PdAuSn6Sb2(100) surface (C2, #5), thickness t = 11.6 Å; PBEsol; computed band gap 0.00 eV
YIn3S6 (P21/m, #11); r2SCAN + SOC; undoped Seebeck coefficient (900 K) -559 μV/K
ZnMn2SnO6 (R3, #146), 600 K; r2SCAN+U; lattice thermal conductivity 2.8 W/(m K); isotopically pure lattice thermal conductivity 2.8 W/(m K); lattice thermal conductivity in 100 nm grains 2.3 W/(m K); lattice thermal diffusivity 0.79 mm²/s; isochoric heat capacity 3.56 MJ/(m³ K); heat capacity weighted anharmonic linewidth percent of frequency 4.6
KMgP (P4/nmm); r2SCAN; electron mass (in the ab plane) 0.23 m_e; electron mass (along c) 0.29 m_e
In4NAs3 (R3m); PBEsol; lowest optical phonon at the zone centre (negative if imaginary) 32.22 cm⁻¹
Cs3AlH6 (Fm-3m, #225); r2SCAN; mean electron mass 0.48 electron masses
Zr2Al4C5 (R-3m, #166); r2SCAN; electron phonon coupling lambda 0.29; three lowest branches share of lambda 19 %; superconducting temperature 0.00 K; superconducting temperature anisotropic 0.13 K; Sommerfeld coefficient with phonon enhancement 6.3 mJ/(K² mol of formula units); states of both spins at Fermi level 0.19 per eV per atom
YGe(111) grown on Ga2AsP(100) [zincblende (110)]; r2SCAN+rVV10 (remark: this method failed a lab check: work of separation); work of separation 1.47 J/m²
GaCrTeO6 (P42nm, #102); HSE06; sizes of the largest moments within atomic spheres (Cr) 2.45 μB
Al6Ge5 (R-3c, #167), conduction electrons; r2SCAN + SOC (remark: The undoped crystal's own electrons and holes change the coefficient by 10 μV/K or more up to 10¹⁸ per cm³ at 600 K and up to 10¹⁹ at 900 K, and the second set's often at heavier doping and lower temperature too. Those values hang on the gap, and on giving electrons and holes the same relaxation time. r2SCAN usually makes a gap too narrow. HSE06 gives these bands a gap of 0.78 eV); highest power factor over relaxation time (300 K) 33 ×10¹⁰ W/(m K² s); highest power factor over relaxation time (600 K) 78 ×10¹⁰ W/(m K² s); highest power factor over relaxation time (900 K) 110 ×10¹⁰ W/(m K² s)
KPdPuS3 (Cmcm, #63); r2SCAN; electron density of states mass 8.7 m_e; effective density of conduction states at 300 K 6.5e+20 per cm³; distance to the next conduction band of its spin 0.00 eV; hole mass 1.6 m_e; hole density of states mass 2.5 m_e; effective density of valence states at 300 K 9.7e+19 per cm³
TlFe2AuCl8 (P-1); r2SCAN+U+rVV10; mean electron mass 18.00 electron masses
Ti5AlPb2 (P4/mmm); r2SCAN; net moment 0.00 μB per atom
CoPtTeO6 (P42nm); r2SCAN+U; distance to the next valence band of its spin 0.00 eV
Cs2La2PaS6 (C2/m, #12); r2SCAN+rVV10; energy above hull 32 meV/atom; cohesive energy 5.32 eV/atom; density 4.27 g/cm³; formation energy with spin-orbit coupling -2.111 eV/atom
AlB2-type CrB2 (P6/mmm), +3% biaxial strain in the (0001) plane; LDA; volume 7.4 Å³ per atom [experimental value: unstrained CrB2 (P6/mmm): volume 7.82 Å³/atom (diffraction)]
Ho6Zn23 (Fm-3m, #225); r2SCAN; states at the Fermi level per eV per atom of its element (Ho 5d) 0.74; states at the Fermi level per eV per atom of its element (Zn 3d) 0.008
PdPtZn (Cm, #8); r2SCAN; mean interband ε2 from 800 to 2500 nm 38
Y4PtCu3 (Pmm2, #25); r2SCAN; interband ε2 (3 eV) 7.5; interband ε2 (5 eV) 5.9
Ti6InGe (P-6m2); PBEsol (remark: without LO-TO splitting); top optical phonon 277 cm⁻¹
BiMnInO6 (P-31c), at 600 K; r2SCAN+U; lattice thermal conductivity (a) 4.8 W/(m K); lattice thermal conductivity (b) 4.8 W/(m K); lattice thermal conductivity (c) 4.6 W/(m K)
CaMg2ZnF8 (Cmmm, #65), p-type transport; HSE06 + SOC; Seebeck coefficient at 300 K (doping 1e+18 per cm³) 787 μV/K; Seebeck coefficient at 300 K (doping 1e+19 per cm³) 589 μV/K; Seebeck coefficient at 300 K (doping 1e+20 per cm³) 391 μV/K; Seebeck coefficient at 300 K (doping 1e+21 per cm³) 192 μV/K
PuGa2 (P6/mmm, #191); r2SCAN; volume 20.3 Å³ per atom
YCo2Cu2Al (Cmmm, #65), double counting: fixed, bands: pbesol, kelvin: 600; PBEsol+DMFT at 600 K with a fixed double counting; magnetic ions' share of the states at the poorer edge of the gap by DMFT, taken as 0 if there is no gap or a wide band sets it 0.00 %